monoclinic ordered Sn0.5Ge0.5Se (P21/m), 2D sheet, number of layers: 2; vdW-DF-cx; computed smallest direct gap 1.199 eV
B2 RuAl (Pm-3m); PET-OMAD-S (machine-learned potential); arithmetic mean of the Voigt and Reuss shear moduli 98.94 GPa; Young's modulus (Voigt–Reuss–Hill average) 255.6 GPa; second-order elastic constant C11 299.7 GPa; second-order elastic constant C12 157.2 GPa; second-order elastic constant C44 123.2 GPa; νH 0.292 [experiment: shear modulus = 106 GPa (polycrystal, experimental column of Table 8), Young's modulus = 271 GPa (polycrystal, experimental column of Table 8), Poisson's ratio = 0.28 (polycrystal, experimental column of Table 8)]
orthorhombic Al3 As1 P2 (Imm2), in the Ga3P2As lattice; r2SCAN+D3(BJ)-ATM; static relative permittivity 9.6
orthorhombic Ca1 Cs2 F5 Rb1 (Pmm2); r2SCAN; atomic volume 22.3 Å3/atom